r2SCAN with spin–orbit coupling run on orthorhombic MnCsO4 in Pnma, orthorhombic finished: valence spin splitting = 0.00 meV, valence spin splitting coefficient α = 0.00 eV Å, conduction spin splitting = 0.00 meV, conduction spin splitting coefficient α = 0.00 eV Å
SevenNet-l3i5 (machine-learned potential) run on Pb2HfNbO6 in Fm-3m finished: formation energy = -2.22 eV/atom
DFT (PBEsol) run on BaMn2Bi2 in I4/mmm, at 0.5 GPa finished: theoretical smallest direct gap = 0.390 eV
HSE06 with spin–orbit coupling run on monoclinic ZnLu2O4 in C2/m, monoclinic, electrons in the conduction band finished: highest power factor over relaxation time (300 K) = 2.9 ×10¹⁰ W/(m K² s), highest power factor over relaxation time (600 K) = 7.8 ×10¹⁰ W/(m K² s), highest power factor over relaxation time (900 K) = 14 ×10¹⁰ W/(m K² s)
r2SCAN+rVV10 run on matlockite-type BaBrF in P4/nmm finished: volume = 24.9 Å³/atom [measured: volume = 25.20 Å³/atom (diffraction)]
r2SCAN meta-GGA run on NaCl, Cl vacancy hopping, rock-salt, charge state +1 finished: migration barrier (one hop, over the shortest distance, 3.97 Å) = 0.81 eV
r2SCAN+rVV10 run on cubic Mg2Ge (110)/cubic RuSi (110) finished: work of separation = 2.54 J/m², shortest distance across = 2.51 Å, interface dipole = -1.55 eV
r2SCAN+rVV10 run on tetragonal CuCs5O2Se in P4/mmm, tetragonal finished: energy above hull = 9 meV/atom, cohesive energy = 3.06 eV/atom, density = 4.40 g/cm³
r2SCAN with spin–orbit coupling run on rhombohedral InCdSbSe in R3m, rhombohedral (remark: The undoped crystal's own electrons and holes change the coefficient by 10 μV/K or more up to 10¹⁸ per cm³ at 300 K, up to 10¹⁹ at 600 K and up to 10²⁰ at 900 K, and the second set's often at heavier doping and lower temperature too. Those values, of which some even have their sign reversed, hang on the gap, and on giving electrons and holes the same relaxation time. r2SCAN usually makes a gap too narrow. HSE06 gives these bands a gap of 0.18 eV) finished: undoped Seebeck coefficient with scattering by density of states (300 K) = -83 μV/K, undoped Seebeck coefficient with scattering by density of states (600 K) = -71 μV/K, undoped Seebeck coefficient with scattering by density of states (900 K) = -67 μV/K
r2SCAN+rVV10 with HSE06 band edges run on orthorhombic ordered W0.5Mo0.5S2 in Cmm2, orthorhombic, interstitial H finished: emission width at 300 K (hole capture at charge 0) = 0.39 eV
Boltzmann equation in r2SCAN run on tetragonal Cu2AgAsTe4 in I-42m, tetragonal (remark: without scattering by electrons) finished: ratio of the lattice thermal conductivity in r2SCAN at 300 K in the best direction to that in the worst = 1.37, lattice thermal conductivity in r2SCAN at 300 K in the worst direction = 2.14 W/(m K), mean lattice thermal conductivity at 300 K by the Boltzmann equation in r2SCAN = 2.67 W/(m K)
r2SCAN+rVV10 run on monoclinic CuBa2Cl6 in P21/c, monoclinic finished: electron mass (at 8° from c) = 19 m_e, electron mass (along b) = 29 m_e, electron mass (at 8° from the normal to the bc plane) = 45 m_e
r2SCAN meta-GGA run on La2ZrS5 in Pnma, at 300 K finished: lattice thermal conductivity = 2.2 W/(m K), isotopically pure lattice thermal conductivity = 2.2 W/(m K), lattice thermal conductivity in 100 nm grains = 1.6 W/(m K), lattice thermal diffusivity = 1.3 mm²/s, isochoric heat capacity = 1.72 MJ/(m³ K), heat capacity weighted anharmonic linewidth percent of frequency = 2.0
HISS+SOC run on tetragonal GaTi4Ge in P4/mmm, tetragonal, keeping the V4GaGe lattice finished: theoretical band gap = 0.00 eV
r2SCAN with spin–orbit coupling run on monoclinic Ga2BaO4 in Cc, monoclinic, p-type conduction (remark: The holes are so heavy that they may hop rather than move in bands, which the calculation assumes) finished: highest power factor over relaxation time (300 K) = 9.2 ×10¹⁰ W/(m K² s), highest power factor over relaxation time (600 K) = 10 ×10¹⁰ W/(m K² s), highest power factor over relaxation time (900 K) = 10 ×10¹⁰ W/(m K² s)
r2SCAN meta-GGA run on Ga2Al4P3Sb3 in Pm, neutral Cu interstitial, 48-atom cell finished: largest shift of a host atom = 0.115 Å
r2SCAN+U run on monoclinic Co2Na7RbO6 in C2/m, monoclinic finished: energy above hull = 0.0 meV/atom, density = 3.06 g/cm³
optPBE-vdW run on orthorhombic Si2CGe in Pmc21, orthorhombic, Pb substituting for Si (site 1 of 4), 1 in every 16 substituted (remark: doubtful: the cell, or its vacuum, may be too small for this result) finished: density of states within about 0.4 eV of the Fermi level = 0.121 states/eV per atom
r2SCAN meta-GGA run on orthorhombic Hf2N in Pnnm, orthorhombic finished: mean Bader charge (Hf) = 1.00 e, mean Bader charge (N) = -2.00 e
r2SCAN meta-GGA run on hexagonal GaZr4AsN2 in P-6m2, hexagonal finished: plasma frequency = 3.14 eV, rms Fermi velocity = 4.06 ×10⁵ m/s, resistivity times mean free path = 21.5 ×10⁻¹⁶ Ω m², lowest plasma frequency = 2.21 eV, highest plasma frequency = 3.52 eV, resistivity times mean free path along best axis = 17.7 ×10⁻¹⁶ Ω m²
r2SCAN meta-GGA run on orthorhombic Sn8ZnSr4 in Pmm2, orthorhombic finished: plasma frequency = 3.92 eV, rms Fermi velocity = 6.56 ×10⁵ m/s, resistivity times mean free path = 22.7 ×10⁻¹⁶ Ω m², lowest plasma frequency = 1.10 eV, highest plasma frequency = 4.90 eV, resistivity times mean free path along best axis = 15.3 ×10⁻¹⁶ Ω m²
r2SCAN meta-GGA run on monoclinic AgRu2La6 in C2/m, monoclinic finished: resistivity times mean free path along worst axis = 31.7 ×10⁻¹⁶ Ω m²
r2SCAN+rVV10 run on C4H4Cl4O3 in P21/c finished: energy above hull = 366 meV/atom, cohesive energy = 3.98 eV/atom, density = 1.97 g/cm³
r2SCAN meta-GGA run on tetragonal Ir2RhScB in P4/mmm, tetragonal finished: field gradient Vzz (Sc) = -0.80 ×10²¹ V/m², field gradient's asymmetry (Sc) = 0.00, quadrupole coupling size (Sc) = 4.27 MHz, highest NQR line (Sc) = 0.914 MHz, field gradient's asymmetry (Rh) = 0.00
DFT-LDA run on WAlO4 in Cmmm, K substituting for W, 1 in 4 (remark: doubtful: it includes the strain energy of another functional's geometry) finished: substitution energy = 5.20 eV
r2SCAN meta-GGA run on monoclinic AgCoY4 in C2/c, monoclinic finished: mean Bader basin volume (Y) = 21.7 Å³, mean Bader basin volume (Co) = 29.1 Å³, mean Bader basin volume (Ag) = 40.7 Å³
r2SCAN meta-GGA run on hexagonal In3Sc5Y in P63/mcm, hexagonal finished: volume = 24.0 Å³/atom
r2SCAN meta-GGA run on monoclinic YKP2S7 in P21/c, monoclinic finished: field gradient Vzz (K) = -0.44 ×10²¹ V/m², field gradient's asymmetry (K) = 0.76, quadrupole coupling size (K) = 0.639 MHz, highest NQR line (K) = 0.349 MHz, field gradient Vzz (Y) = -3.74 ×10²¹ V/m², field gradient's asymmetry (Y) = 0.84
DFT (PBEsol) run on monoclinic PbGa2Y3Ge in Cm, monoclinic finished: volume = 23.0 Å³/atom
r2SCAN meta-GGA run on MgNbIr2 in P4/mmm finished: plasma frequency = 6.53 eV, rms Fermi velocity = 6.16 ×10⁵ m/s, resistivity times mean free path = 7.96 ×10⁻¹⁶ Ω m², lowest plasma frequency = 6.04 eV, highest plasma frequency = 7.41 eV, resistivity times mean free path along best axis = 6.92 ×10⁻¹⁶ Ω m²
r2SCAN meta-GGA run on tetragonal MoHf2Sb in P4/mmm, tetragonal finished: absorption of a small sphere in water (400 to 700 nm) = 10 μm²/μm³, absorption of a small sphere in water (700 to 1350 nm) = 4.8 μm²/μm³
vdW-DF3-opt2 run on SrZn2In in F-43m finished: formation energy = -0.12 eV/atom